DFT results

Task: estimate the r²SCAN result for F6 Pd1 Sb1 (Fm-3m).
Answer: occupation n_4d per Pd atom 8.6, Pd 4d-band center vs. E_F (occupied states) -2.09 eV, occupation n_5s per Sb atom 0.9, Sb 5s-band center vs. E_F (occupied states) -9.50 eV, occupation n_5p per Sb atom 0.8 and Sb 5p-band center vs. E_F (occupied states) -8.29 eV

Task: estimate the r²SCAN result for Fe1 Ga1 Mo2 N1 (P4/mmm).
Answer: V_zz(Ga) -3.24 ×10²¹ V/m², asymmetry parameter of the electric field gradient at Ga 0.00, size of the Ga NMR quadrupolar coupling C_Q 13.4 MHz, frequency of the uppermost Ga NQR line 6.69 MHz, V_zz(N) 2.10 ×10²¹ V/m² and asymmetry parameter of the electric field gradient at N 0.00

Task: estimate the r²SCAN+SOC result for Ir1 Sb1 Se1 (Pca21) (remark: The undoped crystal's own electrons and holes change the coefficient by 10 μV/K or more up to 10¹⁸ per cm³ at 900 K, and the second set's often at heavier doping and lower temperature too. Those values hang on the gap, and on giving electrons and holes the same relaxation time. r2SCAN usually makes a gap too narrow. HSE06 gives these bands a gap of 1.55 eV).
Answer: σ/τ (undoped, 600 K) 0.00017 ×10¹⁸ per Ω m s and σ/τ (undoped, 900 K) 0.011 ×10¹⁸ per Ω m s

Q: What does r²SCAN with HSE06 band edges give for a missing K atom (V(K)) in K1 Na1 Nd1 O5 Ta1 (P4/nmm) (remark: further charges may be stable)?
A: The free-to-bound emission linewidth at 300 K (electron capture in charge state 0) is 0.81 eV.

Q: What does r²SCAN with hybrid band edges give for 4H-SiC with an amorphous Si0.6Zr0.4O2 overlayer (remark: a learned potential made the glass)?
A: The valence band offset (barrier for holes) is 2.598 eV.

Q: What does r²SCAN give for As2 Ca5 O1 S1 (Cmc21)?
A: The enthalpy of formation is -1.97 eV/atom.

In experiments on Au3 Rb1 Se2 (P-3m1), the volume is 28.17 Å³/atom (diffraction).
Q: What does vdW-DF give for Au3 Rb1 Se2 (P-3m1)?
A: The atomic volume is 30.7 Å^3/atom.

Q: What does r²SCAN give for Ca1 Mg1 O7 P2 (P-1)?
A: The pressure coefficient of the highest-frequency mode is 6.8 cm-1/GPa, the Gruneisen parameter of the highest phonon mode is 0.41 and the B_0 is 72 GPa.

Q: What does r²SCAN+rVV10 shifted to the HSE06 gap give for C17H14N4OS (P-1)?
A: The n_∞ is 1.89, the electronic dielectric constant is 3.58, the refractive index n (λ = 589 nm) is 1.98, the long-wavelength birefringence is 0.430, the optical anisotropy Δn (589 nm) is 0.566 and the Abbe value is 12.

Q: What does r²SCAN give for Ba3Pt2Sn7 (Cmmm)?
A: The atomic volume is 28.8 Å^3/atom.

Task: estimate the PBEsol result for Mo2 Ni3 Pt3 (R-3m) (1 + 1 superlattice).
Answer: electronic density of states near the Fermi level (within about 0.4 eV) 1.307 states/eV per atom, spin polarisation near the Fermi level 10.56 %, G_H 100.6 GPa, Young's modulus (Voigt–Reuss–Hill average) 267.6 GPa, ν (Hill average) 0.330 and polycrystalline P-wave velocity 5.198 km s⁻¹

Q: What does r²SCAN give for La3 N6 V2 (I4/mmm)?
A: The elastic stiffness C11 is 268 GPa, the elastic stiffness C12 is 151 GPa, the elastic stiffness C13 is 88.6 GPa, the elastic stiffness C33 is 283 GPa, the elastic stiffness C44 is 74.1 GPa and the elastic stiffness C66 is 150 GPa.

Task: estimate the r²SCAN result for Ag1 Bi3 S5 (C2/m).
Answer: centroid of the Ag-projected phonon DOS 59 cm-1, centroid of the Bi-projected phonon DOS 74 cm-1 and centroid of the S-projected phonon DOS 196 cm-1

Q: What does r²SCAN give for ZrNb5C5 (C2/m)?
A: The mean Bader basin volume V_Bader of Zr is 10.6 Å^3, the mean Bader basin volume V_Bader of Nb is 13.2 Å^3 and the mean Bader basin volume V_Bader of C is 12.1 Å^3.

Q: What does r²SCAN give for Al1 Mg1 Sb1 Te1 (P3m1)?
A: The electronic dielectric permittivity ε_el (r2SCAN meta-GGA) is 7.47.

Q: What does r²SCAN give for In1 Pt2 Ru1 Sn2 Y3 (Amm2)?
A: The modulus of rigidity (G) is 41.5 GPa, the modulus of elasticity is 111 GPa, the ν is 0.34, the mass density is 9.56 g/cm^3, the incompressibility K is 112 GPa and the elastic anisotropy (universal index) is 1.1.